Calculations on VGaCo2 (P4/mmm) with PBEsol yield an energy of formation of -0.2 eV per atom. Experiment gives VGaCo2 (Fm-3m) a formation enthalpy of -113 kJ/mol (at 298 K, by direct synthesis calorimetry).

Calculations on Pd2PtAg6 (C2/m) with r2SCAN yield an energy of formation of -0.1 eV per atom.